First-principles data

r2SCAN+rVV10 gives C3H5NS2 (P-1) a cell volume per atom of 10.8 Å³ per atom. In the lab, it shows a volume of 11.34 Å³/atom (120 K, diffraction).
HSE06 predicts that substitutional Zn on the Ga site paired with substitutional Fe on the Ga site in wurtzite GaN (P6$_{3}$mc, #186) has a pairing energy for Fe$_{Ga}^{×}$ + Zn$_{Ga}^{×}$ → (Fe$_{Ga}$-Zn$_{Ga}$)$^{×}$ (energy cost of separating the pair) of 0.36 eV and a pairing energy for Fe$_{Ga}^{×}$ + Zn$_{Ga}$′ → (Fe$_{Ga}$-Zn$_{Ga}$)′ (energy cost of separating the pair) of 0.04 eV.
HSE06 gives CaSnC$_{2}$O$_{6}$ (R$\bar{3}$, #148) a calculated direct gap E$_{g}$,dir of 4.818 eV and a hole eff. mass (directional harmonic avg.) of 2.879 m_0.
r2SCAN+rVV10 with HSE06 band edges gives substitutional Cr on the Hg site in zinc-blende HgS (in the growth that favours it most) (remark: further charges may be stable) a defect formation energy at the valence band maximum (q = +4) of 1.11 eV, a defect formation energy at the valence band maximum (q = +3) of 0.69 eV, a defect formation energy at the valence band maximum (q = +2) of 0.44 eV and a defect formation energy at the valence band maximum (q = +1) of 0.69 eV.
r2SCAN gives cubic LaCuO$_{3}$ (remark: has imaginary modes; may be too low, without LO-TO splitting) an ω$_{max}$ of 658 cm^-1.
r2SCAN predicts that Ag$_{5}$Zn$_{2}$Sn (I4/mmm, #139) has a volume-normalised absorption cross-section of a small spherical particle in water over 400–700 nm of 16 μm²/μm³ and a volume-normalised absorption cross-section of a small spherical particle in water over 700–1350 nm of 2.0 μm²/μm³.
r2SCAN shifted to the HSE06 gap predicts that CuSnTeO$_{6}$ (C2/c, #15) has a real part of the refractive index at 589 nm with the electric field 44° off the b axis of 2.01, a real part of the refractive index at 589 nm with the electric field 46° off the b axis of 2.02 and a principal refractive index at 589 nm (23° from a) of 2.07.
r2SCAN predicts that Cr$_{4}$P$_{3}$ (C2/m, #12) has a DOS(E$_{F}$) of 0.44 per eV per atom.
HSE06 predicts that LaWB$_{4}$ (Pbam, #55) has a calculated direct band gap of 0.22 eV.
r2SCAN+rVV10 predicts that TlScTe$_{2}$ (P6$_{3}$/mmc, #194) has a principal EFG component V$_{zz}$ at the Te site of 3.42 ×10²¹ V/m² and an EFG asymmetry (Te) of 0.00.
HSE06 predicts that an O vacancy in non-crystalline Zr$_{2}$Al$_{2}$O$_{7}$ (remark: this method failed its lab check; a learned potential made the glass) has a standard deviation of the (+2/+1) charge transition level above the VBM across sites of 0.51 eV, a standard deviation of the (+1/0) charge transition level above the VBM across sites of 0.20 eV, a standard deviation of the (0/-1) charge transition level above the VBM across sites of 0.30 eV, a standard deviation of the (-1/-2) charge transition level above the VBM across sites of 0.47 eV, a standard deviation of the (+2/0) charge transition level above the VBM across sites of 0.19 eV and a standard deviation of the (0/-2) charge transition level above the VBM across sites of 0.32 eV.
r2SCAN gives Sc$_{6}$Te$_{3}$Se$_{2}$S (C2/m, #12) a nearest-neighbour bond length d(Sc–S) of 2.48 angstrom, a nearest-neighbour bond length d(Sc–Se) of 2.76 angstrom and a nearest-neighbour bond length d(Sc–Te) of 2.92 angstrom.
r2SCAN gives SrIn$_{5}$Ga$_{2}$ (Immm, #71) an ω$_{p}$ of 5.52 eV, an rms electron group velocity at E$_{F}$ of 9.70 ×10⁵ m/s, a ρ·λ of 16.8 ×10⁻¹⁶ Ω m², a smallest principal plasma frequency of 3.81 eV, a max. plasma freq. of 6.89 eV and a ρλ product along the best axis of 11.7 ×10⁻¹⁶ Ω m².
r2SCAN gives TiTaMoCo (F$\bar{4}$3m, #216) (remark: metallic, and in good metals electrons carry most of the heat) a Pugh ratio (K/G) of 2.02, a P-wave velocity V$_{P}$ of 5.54 km/s, a speed of sound (transverse waves) of 3.02 km/s, a mean acoustic wave velocity of 3.37 km/s, a Debye temperature of 408 K and a lower limit of lattice thermal conductivity of 1.1 W/(m·K).
r2SCAN gives Mg$_{2}$HfPd$_{8}$ (C2/m, #12) a cell volume per atom of 15.6 Å³ per atom.
r2SCAN+rVV10 gives NaAc$_{2}$TaS$_{6}$ (R$\bar{3}$, #148) a ΔE$_{f}$ of -1.86 eV per atom.
r2SCAN gives Sr$_{2}$MoO$_{5}$ (P1, #1) an electron m* (∥ a) of 1.8 m_0, an electron effective mass at 10° from the b axis of 16 m_0 and an electron effective mass at 10° from the normal to the ab plane of 40 m_0.
HSE06 + spin-orbit coupling predicts that positive charge carriers (holes) in Al$_{2}$CTe (I$\bar{4}$2d, #122) has a Seebeck coefficient at 300 K and a carrier concentration of 1e+18 cm⁻³ of 545 μV/K, a Seebeck coefficient at 300 K and a carrier concentration of 1e+19 cm⁻³ of 355 μV/K, a Seebeck coefficient at 300 K and a carrier concentration of 1e+20 cm⁻³ of 201 μV/K and a Seebeck coefficient at 300 K and a carrier concentration of 1e+21 cm⁻³ of 83 μV/K.
r2SCAN+rVV10 gives GdS$_{2}$Br$_{2}$ (P$\bar{1}$, #2) an electron effective mass m* of 8.50 m_0.
r2SCAN with HSE06 band edges predicts that F on S's site in Mg2SnS4 (Pnma) (site 8d at 0.17 0.5 0.24, in the growth that favours it most) (remark: further charges may be stable) has a ΔH$_{f}$ (E$_{F}$ = E$_{VBM}$ + E$_{g}$/2) of 1.68 eV.
GFN1-xTB (tight binding) predicts that B$_{2}$NP (Pmc2$_{1}$, #26) (+2.4% biaxial strain in the (001) plane) has an E$_{strained}$ − E$_{unstrained}$ of 18.01 meV per atom and a mean biaxial stress (tension positive) of 12.99 GPa.
HSE06 predicts that a neutral W vacancy (next to 1 Ge and 9 Si) in W3GeSi5 (Fmm2) (27-atom cell, from the pure elements) (remark: doubtful: it includes the strain energy of another functional's geometry) has an E$_{f}$ of 3.53 eV.
r2SCAN+rVV10 predicts that BaAuUTe$_{3}$ (Cmcm, #63) has a calculated bandgap of 0.00 eV.
r2SCAN gives Ba3Pt7Sn2 (R-3m) a barium 5d density of states at the Fermi energy per eV per barium atom of 0.29, a platinum 5d density of states at the Fermi energy per eV per platinum atom of 0.24, a tin 5s density of states at the Fermi energy per eV per tin atom of 0.048 and a tin 5p density of states at the Fermi energy per eV per tin atom of 0.35.
r2SCAN+rVV10 predicts that non-crystalline S-Ge-Se (37 at.% Ge and 13 at.% Se, balance S) (remark: a learned potential made the glass) has a mean Born effective charge (BEC) on germanium atoms of 2.50 e, a mean Born effective charge (BEC) on sulfur atoms of -1.53 e and a mean Born effective charge (BEC) on selenium atoms of -1.21 e.
BLYP predicts that WC-type HfS (-2.4% biaxial strain in the (11-20) plane) has an electronic DOS in a window of about ±0.2 eV centered on the Fermi energy of 0.073 states/eV per atom, an E$_{strained}$ − E$_{unstrained}$ of 16.48 meV per atom and a mean biaxial stress (tension positive) of -6.251 GPa.
r2SCAN+rVV10 gives Rb$_{3}$YNp$_{2}$Se$_{6}$ (C2/m, #12) a formation energy relative to the convex hull of 1 meV per atom, an atomisation energy per atom of 4.62 eV per atom and a ρ of 5.69 g cm⁻³.
HSE06 gives holes in TlSmS2 (R-3m) a Seebeck coefficient at 900 K and a carrier concentration of 1e+18 cm⁻³ of 508 μV/K, a Seebeck coefficient at 900 K and a carrier concentration of 1e+19 cm⁻³ of 313 μV/K and a Seebeck coefficient at 900 K and a carrier concentration of 1e+20 cm⁻³ of 140 μV/K.
LAK gives Ba$_{5}$SrTa$_{2}$N$_{6}$ (Amm2, #38) an electron effective mass m* of 0.51 m_0.
r2SCAN+rVV10 predicts that Cs$_{4}$In$_{3}$PuBr$_{12}$ (Im$\bar{3}$m, #229) has an abs(m$_{spin}$) on Pu (SOC) of 4.63 μ_B and a net spin moment with SOC of 4.92 μB per formula unit.
MACE-MPA-0 (machine-learned potential) gives Ba$_{3}$Sr$_{2}$SnS$_{6}$ (C2, #5) (remark: without LO-TO splitting) a highest optical phonon frequency at Γ of 232 cm^-1.
r2SCAN predicts that the (100) surface of Sr$_{6}$ScRu$_{2}$O$_{12}$ (C2/m, #12) (top layer half a plane of O, then O) has a mean of the two principal surface stresses (tension positive) of -0.5 N/m.